DFT results

Ba<sub>3</sub>ZnSb<sub>2</sub>O<sub>9</sub> (#164), at a temperature of 600 K | DFT-r2SCAN | κ<sub>L</sub> 2.1 W/(m K) | isotope-pure lattice thermal conductivity (LTC) 2.1 W/(m K) | lattice thermal conductivity κ<sub>L</sub> for 100 nm grains 1.8 W/(m K) | lattice heat diffusivity 0.75 mm²/s | C<sub>V</sub> 2.86 MJ/(m³ K) | anharmonic phonon line width in % of frequency (heat-capacity-weighted average) 5.7
PbCrOsO<sub>6</sub> (#149) | DFT-r2SCAN | calculated min. direct gap 0.16 eV | calculated band gap in the presence of spin-orbit coupling 0.08 eV
Ba3Pt2Bi4 (C2/m) | r2SCAN+rVV10 | real part of the dielectric constant at a wavelength of 633 nm 4.2 | ε″(633 nm) 17
CuV<sub>2</sub>Se<sub>2</sub>S<sub>2</sub> (#216) | DFT-r2SCAN | elastic stiffness C11 131 GPa | elastic stiffness C12 70.4 GPa | elastic stiffness C44 43.7 GPa
NbIr<sub>3</sub> (#221) | TM | average volume per atom 14.7 Å³ per atom [experiment: volume 14.72 Å³/atom (diffraction)]
Sc<sub>5</sub>Sn<sub>3</sub>P (#193) | DFT-r2SCAN | electronic DOS at the Fermi energy 0.37 per eV per atom
CaCuAl2 (Cmcm) | DFT-r2SCAN | V<sub>zz</sub>(Ca) -2.48 ×10²¹ V/m² | EFG asymmetry parameter η at the Ca site 0.95 | Ca quadrupolar coupling constant C<sub>Q</sub> (absolute value) 2.44 MHz | highest nuclear quadrupole resonance frequency of calcium 0.473 MHz | V<sub>zz</sub>(Cu) -1.45 ×10²¹ V/m² | EFG asymmetry parameter η at the Cu site 0.53
Zr<sub>2</sub>Pd<sub>2</sub>Au (#63) | DFT-r2SCAN | volume-normalised absorption cross-section of a small spherical particle in water over 400–700 nm 13 μm²/μm³ | volume-normalised absorption cross-section of a small spherical particle in water over 700–1350 nm 7.4 μm²/μm³
SiAs (#166) | r2SCAN+rVV10 shifted to the HSE06 gap | refractive index for 589 nm light polarised normal to the c axis 3.66 | c-axis refractive index at 589 nm 3.48
Sc<sub>3</sub>In<sub>2</sub> (#166) | DFT-r2SCAN | real part of the dielectric constant at a wavelength of 633 nm 5.1 | ε″(633 nm) 16
Y<sub>2</sub>Mo<sub>2</sub>O<sub>7</sub> (#88) | r2SCAN+U | calculated min. direct gap 1.26 eV
SrIrAl<sub>2</sub> (#166) | DFT-r2SCAN | α<sub>s</sub> (opaque sample) 46 % | energy width ΔE of the hyperbolic window 0.44 eV | average imaginary part of the interband relative permittivity (800–2500 nm) 15